DFT results

VCu2RbS4 in Ama2, on the r2SCAN structure | B3LYP | calculated band gap Eg 2.5 eV; vs experiment: band gap 1.45 eV (optical measurement)
Ga3Al2As5 in I-4m2, (100) surface, 8.0 Å film | hybrid DFT (HSE06) | calculated band gap Eg 1.7 eV; vs experiment: Al0.40Ga0.60As (alloy, F-43m): band gap 1.92 eV (film, 296 K, band-edge photoluminescence peak energy, composition by AES)
TbPr2Na3Te6 in C2/m | hybrid DFT (HSE06) (remark: 4f levels left out) | calculated band gap Eg 1.7 eV
CaAg2Cl4 in C2/m | hybrid DFT (HSE06) | calculated band gap Eg 3.9 eV
MnAu2GeS4 in I-4 | PBEsol+SOC (remark: doubtful: the gap is so narrow that the bands may be crossed or inverted) | calculated band gap Eg 0.1 eV
InCo3Mg6Cu13Sb3O26 in R3 | r²SCAN+U | calculated band gap Eg 1.1 eV
PdY3O6 in R-3 | DFT (r2SCAN) | calculated band gap Eg 1.2 eV
Ga3RuZr2 in P63/mmc | DFT (r2SCAN) | calculated band gap Eg 0.0 eV
Fe2MnMgC in P4/mmm | DFT (r2SCAN) | calculated band gap Eg 0.0 eV
TcThBr in R-3m | hybrid DFT (HSE06) | calculated band gap Eg 0.0 eV
GaSbS3 in Pnma | hybrid DFT (HSE06) | calculated band gap Eg 2.1 eV
α-AlTi3C2, +3% shear strain between [1-100] and [0001] | TM | calculated band gap Eg 0.0 eV; vs experiment: unstrained AlTi3C2 (MAX phase, P63/mmc): band gap 0 eV (a metal, no gap)
AlSc2YN4 in R3m | WC (remark: doubtful: the gap is so narrow that the bands may be crossed or inverted) | calculated band gap Eg 0.1 eV
Li2RbAs in Fm-3m | r²SCANh | calculated band gap Eg 2.4 eV
MnBaNa2Cl8 in P2/m | hybrid DFT (HSE06) | calculated band gap Eg 1.6 eV
MnFeP2O8 in P21/m | r²SCAN+U | calculated band gap Eg 1.3 eV